First-principles data

rhombohedral aluminium fluoride | r2SCAN+rVV10 | calculated band gap: 9.19 eV [experiment: band gap = 11.0 eV (approximate value)]
Be6NbO7(BO3) (P2, monoclinic) | HSE | calculated band gap: 3.45 eV
Na2TiCl4 (Pbam, orthorhombic) | r2SCAN+U+rVV10 | calculated band gap: 2.27 eV
Cs2Pb3S4 (R3, rhombohedral) | HSE | calculated band gap: 2.84 eV
B2AsSb (P-4m2), +3.6% biaxial strain in the (001) plane, other dimensions held | PBE+D4 | calculated band gap: 0.56 eV
NaMoS2 (C2/c) | HSE | calculated band gap: 2.43 eV
IrBe3 (I4/mmm, tetragonal) | r²SCAN | calculated band gap: 0.00 eV
beryllium silicate (R-3, rhombohedral) | r²SCAN | calculated band gap: 6.70 eV [experiment: band gap = 8.5 eV (single crystal, 300 K, estimate from VUV reflection and luminescence excitation spectra)]
Ba2InTaO6 (Fm-3m) | an optimally tuned hybrid with spin-orbit coupling | calculated band gap: 6.45 eV
Mg2Zn2Mo5N9 (P-6m2, hexagonal) | r²SCAN | calculated band gap: 0.00 eV
AgAl3Te5 (P2_1, monoclinic) | HSE | calculated band gap: 2.29 eV
CsCa(NO2)3 (R3, rhombohedral) | HSE | calculated band gap: 4.78 eV